Ge4SSe2Te in Pm, monoclinic, freestanding sheet, number of layers: 1 / GW (G0W0@r2SCAN) / calculated minimum direct energy gap: 2.378 eV
WSTe in P-3m1, trigonal / B1WC / calculated minimum direct energy gap: 2.226 eV
Al3BN2P2 (11-20) in P3m1, trigonal, d_slab = 4.9 Å / HSE06 / calculated minimum direct energy gap: 2.219 eV
C3H9ISn in P21/m, at 1.5 GPa / r2SCAN / calculated minimum direct energy gap: 4.177 eV
Li2TlSb in Fm-3m, cubic / HSE06 / calculated minimum direct energy gap: 0.360 eV
BAl4Sb5 in Cm, monoclinic / PBEsol / calculated minimum direct energy gap: 0.564 eV
CaCd2ZnSe4 in R3m / DSH+SOC / calculated minimum direct energy gap: 2.208 eV
SrHfO3 in Imma, orthorhombic, in the SrPtO3 lattice / GW (G0W0@r2SCAN) / calculated minimum direct energy gap: 5.960 eV [measured: SrHfO3 (Pnma): band gap 6.1 eV (film, spectroscopic ellipsometry)]
Au2ZnSiSe4 in I-4, tetragonal / GW (G0W0@r2SCAN) / calculated minimum direct energy gap: 0.698 eV
Cu2SrSe2 in P-3m1, trigonal / HSE03 / calculated minimum direct energy gap: 1.571 eV / hole effective mass mh* harmonically averaged over directions: 0.296 m_0
MgPo in F-43m / r2SCAN / calculated minimum direct energy gap: 1.745 eV
Rb2MgIBr3 in Immm, orthorhombic, at a pressure of 6 GPa / M05-2X / calculated minimum direct energy gap: 8.001 eV
Ca2Sc3GaTe8 in Pm, monoclinic, in the Ca2Al3GaTe8 lattice / HSE06 / calculated minimum direct energy gap: 1.893 eV
BeO in P6_3/m, hexagonal / HSE06 / calculated minimum direct energy gap: 8.313 eV [measured: BeO (wurtzite, P63mc): band gap 10.6 eV]
Cs2BaCd2Se4 in C2/m, monoclinic / HSE06 / calculated minimum direct energy gap: 2.397 eV
Sr5TaSb3O15 in P3m1 / HSE06 / calculated minimum direct energy gap: 2.848 eV